First-principles data

Task: estimate the DFT-r2SCAN result for tetragonal OsV8 (I4/mmm).
Answer: unscreened plasma energy of free electrons 5.74 eV, least unscreened plasma energy over polarisations 5.06 eV, lowest plasmon 10.99 eV, sunlight absorbed by an opaque piece 38 %, daylight through a 10 nm film 16 % and width of hyperbolic range 0.00 eV

Q: What does r2SCAN+U+rVV10 give for monoclinic CrF6Ge2 (C2/c)?
A: The energy of formation is -2.25 eV per atom.

Q: What does DFT-r2SCAN give for SrAuScS3 (P21/m) (at 600 K) (remark: metallic, and in good metals electrons carry most of the heat; the lattice part leaves out scattering by electrons, so may be too high)?
A: The lattice thermal conductivity is 1.1 W/(m K), the isotopically pure lattice thermal conductivity is 1.1 W/(m K), the lattice thermal conductivity in 100 nm grains is 0.98 W/(m K), the lattice thermal diffusivity is 0.57 mm²/s, the isochoric heat capacity is 1.85 MJ/(m³ K) and the heat capacity weighted anharmonic linewidth percent of frequency is 5.7.

Task: estimate the DFT-r2SCAN result for orthorhombic Gd5Sn4 (Pnma).
Answer: magnetisation 1.71 T and spin polarisation at Fermi level 100 %

Q: What does DFT-r2SCAN give for monoclinic CdO3Sn (P2_1/m)?
A: The calculated smallest direct gap is 1.399 eV.
When CdO3Sn (Pnma) is measured, the optical gap is 3.0 eV (at an unstated temperature).

Task: estimate the DFT-PBEsol result for a neutral Pt-on-Fe antisite in TiMnFePt (F-43m) (32-atom cell, from the pure elements).
Answer: defect formation energy -0.59 eV

Q: What does rMS-RPBEl give for orthorhombic Sc4Se3Sn (Cmmm) (-2.25% (010) biaxial strain, out-of-plane dimension fixed)?
A: The density of states within about 0.2 eV of the Fermi level is 0.418 states/eV per atom.

Task: estimate the DFT-r2SCAN result for orthorhombic CuGa3Sr (Cmcm) (remark: metallic, and in good metals electrons carry most of the heat).
Answer: bulk over shear modulus 1.77, longitudinal sound speed 4.35 km/s, transverse sound speed 2.47 km/s, mean sound speed 2.75 km/s, Debye temperature 303 K and minimum lattice thermal conductivity 0.71 W/(m K)

Task: estimate the DFT-r2SCAN result for rhombohedral Cd3O6Te (R-3).
Answer: elastic constant (C11) 190 GPa, elastic constant (C12) 92.7 GPa, elastic constant (C13) 98.4 GPa, elastic constant (C33) 172 GPa, elastic constant (C44) 40.8 GPa and elastic constant (C14) -2.3 GPa

Task: estimate the DFT-r2SCAN result for tetragonal As5K2Rh2Zn4 (I4/mmm).
Answer: density 5.46 g/cm³, energy above competing phases 37 meV/atom, cohesive energy 3.03 eV/atom and states at Fermi level 0.13 per eV per atom

Q: What does PET-OMAD-S (machine-learned potential) give for rhombohedral CHfNb (R3m)?
A: The lowest optical phonon at the zone centre (negative if imaginary) is 152.3 cm⁻¹.

Task: estimate the DFT-r2SCAN result for orthorhombic K3O3Tc (Cmcm).
Answer: largest spin moment within a sphere 0.90 μB